Simulation summary

Formula	Symmetry	Case	Functional	Result	expt.
CuNiZn₆	I4/mmm	-	r2SCAN	ħω_p (intraband, unscreened) 7.72 eV; smallest principal value of unscreened ħω_p 6.49 eV; lowest plasmon energy ħω_pl 12.99 eV; localized surface plasmon resonance quality factor −ε1/ε2 at 633 nm 0.08; solar energy absorption of an opaque layer 27 %; luminous transmittance T_lum for a 10 nm thin film 17 %	-
AcBi₃S₆	P2₁/m	substitutional Eu impurity at the Bi site, Wyck. 2e, frac. coords [0.81, 0.25, 0.52]	HSE06	acceptor ionization energy (0/−) 0.91 eV; (0/−) thermodynamic transition level below the conduction band edge 1.13 eV	-
MgScZr₂	P4mm	(110) slab, 8.9 Å thin film	r2SCAN	surface energy σ 1.38 J m-2	-
Hf₂Mn₃Ni	R3̄m	-	r2SCAN	computed electronic band gap 0.00 eV	-
C₆HN₂OS₄	Fdd2	-	r2SCAN+rVV10	average C Bader charge 0.29 e; average H Bader charge 0.07 e; average O Bader charge -1.18 e; average N Bader charge -1.34 e; average S Bader charge 0.52 e	-
Au₃In₇	Im3̄m	-	r2SCAN	ΔEf -0.19 eV/atom	-
RbMnHfS3	Cmcm	-	r2SCAN	saturation magnetic polarisation Js 0.33 T; spin polarization P at the Fermi energy -100 %	-
NaCl-type calcium selenide	-	r2SCAN+rVV10 optimized structure	G₀W₀@HSE06	computed electronic band gap 4.12 eV	band gap 3.85 eV